Calculated properties

HfAu6Zn6 in P6/mmm; r²SCAN; atomic volume 16.1 A^3/atom
sinoite (Si2N2O), +0.8% biaxial strain in the (100) plane; PET-MAD-S 1.6 (machine-learned potential); atomic volume 12.1 A^3/atom; vs observed: unstrained Si2N2O (Cmc21): volume = 11.81 Å³/atom (diffraction)
Sr2InRh3O8 in R3m; r²SCAN; atomic volume 14.2 A^3/atom
Sr2HgAs2 in Cmc21; PET-MAD-S 1.6 (machine-learned potential); atomic volume 28.9 A^3/atom
GaAl3N3As in P3m1; HSE; atomic volume 13.1 A^3/atom
ScSnSbS5 in C2/m; r2SCAN+rVV10; atomic volume 23.5 A^3/atom
ZnGa2SnAs4 in I-4; HSE; atomic volume 24.1 A^3/atom
TiIrRh2 in P4/mmm; SOGGA; atomic volume 13.7 A^3/atom
Ta2PtGa3 in R-3m; r²SCAN; atomic volume 15.4 A^3/atom
CGeSi3 in C2/m, at 8 GPa; GFN1-xTB (tight binding); atomic volume 16.6 A^3/atom
Ga4Sb3P in P-43m; PET-OMat-S (machine-learned potential); atomic volume 27.6 A^3/atom
SrNi2O4 in P-1; r2SCAN+U; atomic volume 12.0 A^3/atom
La2ZnAs4 in I-4m2; r²SCAN; atomic volume 23.9 A^3/atom
Mn2InTaO6 in R3; r2SCANh; atomic volume 11.8 A^3/atom
CsReF6 in R-3; GGA-PBEsol; atomic volume 18.6 A^3/atom; vs observed: volume = 18.11 Å³/atom (diffraction)
LuTaO4 in P2/c; HSE; atomic volume 12.4 A^3/atom; vs observed: volume = 11.92 Å³/atom (diffraction)